GaInN2 (P3m1), neutral N vacancy (next to 3 Ga and 1 In), 36-atom cell; GGA-PBEsol; average outward displacement of the defect's nearest neighbors 0.030 Å; maximum host-atom displacement 0.344 Å
PtSe (P4<sub>2</sub>/mmc, No. 131); r²SCAN+rVV10; shear modulus 23 GPa; E-modulus 66 GPa
BiMnSe<sub>2</sub>I (C2/m, No. 12); r²SCAN; mass density 6.47 g/cm³; energy relative to the most stable decomposition products 11 meV atom⁻¹; atomisation energy per atom 3.02 eV atom⁻¹
Pd<sub>2</sub>Hg (I4/mmm, No. 139); r²SCAN+rVV10; magnetic moment per atom 0.00 μ_B/atom
InHfS<sub>2</sub> (R-3m, No. 166); r²SCAN+rVV10; mass density 6.39 g/cm³; energy relative to the most stable decomposition products 76 meV atom⁻¹; atomisation energy per atom 5.15 eV atom⁻¹; N(E<sub>F</sub>) 0.45 per eV per atom
graphite (C) (P63/mmc), +1.5% shear strain between [1-100] and [11-20]; r²SCAN+rVV10; strain energy 2.438 meV atom⁻¹; shear stress 6.425 GPa
IrBi₂ (P2₁/c); GGA-PBE; ΔE<sub>f</sub> -0.01 eV atom⁻¹
body-centered cubic V; GGA-PBEsol; density of electronic states g(E) within roughly 0.2 eV on either side of the Fermi level 1.711 states/eV per atom; mean carrier speed at the Fermi energy 4.100 10⁵ m/s; G<sub>Hill</sub> 35.12 GPa; E<sub>VRH</sub> 99.48 GPa; single-crystal elastic constant C11 294.9 GPa; single-crystal elastic constant C12 149.3 GPa; vs lab value: shear modulus = 47.85 GPa, Young's modulus = 128 GPa (bcc, 298 K), C11 = 229 GPa (single crystal, 300 K), C12 = 118.7 GPa (single crystal, 298 K, adiabatic)
Rb<sub>3</sub>Pd<sub>4</sub>F<sub>12</sub> (P4/mmm, No. 123); r²SCAN; highest magnetic moment on any atom 1.19 Bohr magnetons; saturation magnetic polarisation J<sub>s</sub> 0.00 T; magnetic energy difference ΔE = E<sub>other</sub> − E<sub>FM</sub> (lowest-energy other order) -223 meV per magnetic atom
KMnO₂ (Pmc2₁); r²SCAN; mass density 3.73 g/cm³; energy relative to the most stable decomposition products 24 meV atom⁻¹; atomisation energy per atom 4.42 eV atom⁻¹
o-P<sub>2</sub>O<sub>5</sub> (Fdd2, No. 43); GGA-PBE; magnetic moment per atom 0.00 μ_B/atom
AgMo<sub>3</sub> (P4/mmm, No. 123); LAK (remark: doubtful: it includes the strain energy of another functional's geometry); ΔE<sub>f</sub> 0.60 eV atom⁻¹
Sm<sub>4</sub>N (Pm-3m, No. 221); r²SCAN; mass density 7.77 g/cm³; energy relative to the most stable decomposition products 148 meV atom⁻¹; N(E<sub>F</sub>) 0.99 per eV per atom
La<sub>2</sub>Ni<sub>2</sub>Cd (Cmmm, No. 65); r²SCAN+rVV10; magnetic moment per atom 0.00 μ_B/atom
Cs<sub>2</sub>Sr<sub>2</sub>(CO<sub>3</sub>)<sub>3</sub> (I2<sub>1</sub>3, No. 199); r²SCAN; mass density 4.05 g/cm³; energy relative to the most stable decomposition products 2 meV atom⁻¹; atomisation energy per atom 5.58 eV atom⁻¹
LiRuWO<sub>6</sub> (P-31c, No. 163); r²SCAN; mass density 7.03 g/cm³; energy relative to the most stable decomposition products 55 meV atom⁻¹; atomisation energy per atom 5.46 eV atom⁻¹
Rb<sub>2</sub>NaCuS<sub>2</sub> (Ibam, No. 72); r²SCAN+rVV10; mass density 3.40 g/cm³; energy relative to the most stable decomposition products 44 meV atom⁻¹; atomisation energy per atom 3.21 eV atom⁻¹
Na6PdI8 (Fm-3m); r²SCAN+rVV10; mass density 4.14 g/cm³; atomisation energy per atom 2.71 eV atom⁻¹
Bi(CO<sub>3</sub>)(OH) (Pna2<sub>1</sub>, No. 33); r²SCAN; V/N 13.7 A^3/atom
cubic Laves phase CeNi<sub>2</sub>; GGA-PBE; V/N 15.5 A^3/atom; vs lab value: volume = 15.87 Å³/atom (diffraction)
(1 0 1)-oriented CaLa<sub>2</sub>PtGe<sub>2</sub> surface (P2<sub>1</sub>/m, No. 11); r²SCAN; E<sub>surf</sub> 0.63 J m⁻²
cubic Laves phase NaAu<sub>2</sub>; r²SCAN; frequency of the lowest Γ-point optical mode (negative values denote imaginary frequencies) 57.09 cm^-1; electron-phonon coupling constant λ 0.314; electronic mean free path at T = 300 K 15.08 nm
zinc-blende BeS (F-43m, No. 216), +1.5% uniaxial strain along [111]; PET-OMAD-S (machine-learned potential); frequency of the lowest Γ-point optical mode (negative values denote imaginary frequencies) 557.8 cm^-1
NbW3 (Pm-3m); r²SCAN; frequency of the lowest Γ-point optical mode (negative values denote imaginary frequencies) 101.0 cm^-1
SrCd<sub>2</sub>As<sub>2</sub> (C2/m, No. 12); PET-OMAD-S (machine-learned potential); bulk modulus 52 GPa
YZr<sub>3</sub>Si<sub>4</sub> (Pmmn, No. 59); r²SCAN; ΔE<sub>f</sub> -0.92 eV atom⁻¹
NaLiBi<sub>2</sub>O<sub>6</sub> (R3, No. 146); r²SCAN; magnetic moment per atom 0.00 μ_B/atom
antifluorite Na2S (Fm-3m); GW (G₀W₀@PBE); calculated band gap E<sub>g</sub> 4.27 eV
Be<sub>3</sub>Nb<sub>2</sub>S<sub>6</sub> (Pm, No. 6); r²SCAN; V/N 16.0 A^3/atom
PSBr (Ama2, No. 40); the Bethe-Salpeter equation (on r²SCAN's bands); Bethe-Salpeter binding energy E<sub>b</sub> of the first singlet exciton 0.547 eV; splitting between the lowest singlet and the lowest bright exciton 0.000 meV; first bright exciton's total oscillator strength 1.33 per nm³; oscillator strength of the first bright exciton along its strongest polarization direction 4.0 per nm³; exciton singlet–triplet splitting 419.9 meV
CeCdN<sub>2</sub> (P3m1, No. 156); r²SCAN; mass density 7.26 g/cm³; atomisation energy per atom 4.49 eV atom⁻¹
LiRuO<sub>3</sub> (R3c, No. 161); r²SCAN+rVV10; highest magnetic moment on any atom 1.26 Bohr magnetons; saturation magnetic polarisation J<sub>s</sub> 0.00 T; magnetic energy difference ΔE = E<sub>other</sub> − E<sub>FM</sub> (lowest-energy other order) -224 meV per magnetic atom